Simulation summary

Sulfur-site fluorine (FS) in W<sub>2</sub>MoSe<sub>2</sub>S<sub>4</sub> (P-6m2, hexagonal) (2h position, fractional coordinates 1/3, 2/3, 0.41, in the growth environment where the defect forms most easily) was studied in r2SCAN+rVV10 with HSE06 band edges, where its formation energy ΔE<sub>f</sub> with the Fermi level at the center of the bandgap equals 1.83 eV.
Within r2SCAN and r2SCAN+rVV10, MgHg<sub>2</sub>S<sub>3</sub> (Imm2, orthorhombic) is found to have a frequency of the highest polar LO mode of 376 cm-1.
Ag2PdAu9 (C2/m) was studied in PBEsol, where its average DOS within approximately ±0.4 eV of the Fermi level equals 0.311 states/eV per atom.
Within r²SCAN, Sr<sub>2</sub>Pd<sub>3</sub>AgAs<sub>4</sub> (P-4m2, tetragonal) is found to have a real part of the dielectric function at 633 nm of -6.6 and an imaginary part of the dielectric function at 633 nm of 7.5.
Within r2SCAN + spin-orbit coupling, CB electrons in disilver chromate (Ag<sub>2</sub>CrO<sub>4</sub>) (Fd-3m, cubic) (remark: The undoped crystal's own electrons and holes change the coefficient by 10 μV/K or more up to 10¹⁸ per cm³ at 900 K, and the second set's often at heavier doping and lower temperature too. Those values hang on the gap, and on giving electrons and holes the same relaxation time. r2SCAN usually makes a gap too narrow. HSE06 gives these bands a gap of 2.42 eV) is found to have a thermopower S with 1e+18 carriers/cm³ at 300 K of -737 μV/K, a thermopower S with 1e+19 carriers/cm³ at 300 K of -539 μV/K, a thermopower S with 1e+20 carriers/cm³ at 300 K of -345 μV/K and a thermopower S with 1e+21 carriers/cm³ at 300 K of -171 μV/K.
Within rev-vdW-DF2, Ta<sub>5</sub>TiCN<sub>5</sub> (P3m1, trigonal) is found to have a calculated band-gap energy of 0.00 eV.
Within r²SCAN, Pb4Zr3TiO12 (P1) (remark: without LO-TO splitting) is found to have a top zone-centre optical mode of 800 cm-1.
Germanium-site antimony (SbGe) in Ba<sub>2</sub>GeTe<sub>2</sub>Se<sub>2</sub> (P2<sub>1</sub>/m, monoclinic) was studied in r2SCAN+rVV10 with HSE06 band edges, where its ZPL energy for hole capture by the -1 charge state equals 0.80 eV, its relaxation energy E<sub>rel</sub> (hole capture, initial charge -1) equals 0.30 eV, its average vibrational quantum for hole capture by a center of charge -1 equals 14 meV, its lower-bound Huang-Rhys factor for capture of a hole by the defect with charge -1 equals 21.0, its classical barrier for nonradiative hole capture in charge state -1 equals 0.21 eV and its PL peak position for radiative hole capture by the -1 charge state equals 0.51 eV.
SrEuAuSb (F-43m, cubic) was studied in r2SCAN+rVV10, where its energy above hull (E<sub>hull</sub>) equals 41 meV atom⁻¹, its atomisation energy per atom equals 3.79 eV atom⁻¹, its crystallographic density D<sub>x</sub> equals 8.00 g/cm³ and its ΔE<sub>f</sub> with SOC equals -1.037 eV atom⁻¹.
CaGaBi<sub>2</sub> (P4/nmm, tetragonal) was studied in r2SCAN+rVV10, where its free-carrier plasma energy without interband screening equals 5.35 eV, its unscreened plasma energy (minimum over polarisation directions) equals 1.82 eV, its lowest plasmon energy ħω_pl equals 13.26 eV, its negative of the ratio of the real to the imaginary part of the permittivity at 633 nm equals 0.02, its solar energy absorption of an opaque layer equals 37 % and its luminous transmittance of a 10 nm thick film equals 14 %.
Within r²SCAN, SrBe2N2 (P4/mbm) is found to have a crystallographic density D<sub>x</sub> of 3.70 g/cm³, an energy above the lowest-energy combination of other phases of 23 meV atom⁻¹ and an atomisation energy per atom of 4.99 eV atom⁻¹.
Experimentally, LaMgTl (P-62m) has a volume of 28.07 Å³/atom (diffraction). LaMgTl (P-62m, hexagonal) was studied in r²SCAN, where its atomic volume equals 28.6 Å3/atom.